| formula | space group | measured | functional | formation energy [eV/atom] |
|---|---|---|---|---|
| La5InAl5 | P-6m2 | - | DFT (r2SCAN) | -0.52 |
| D019 Ti₃Al | - | formation enthalpy = -96 kJ/mol | r2SCAN+D3(BJ)-ATM | -0.31 |
| Cs₂SnAs₂O₆ | P-3m1 | - | DFT (r2SCAN) | -1.68 |
| magnetoplumbite-type SrGa₃Cr₉O₁₉ | - | - | r2SCAN+U | -2.41 |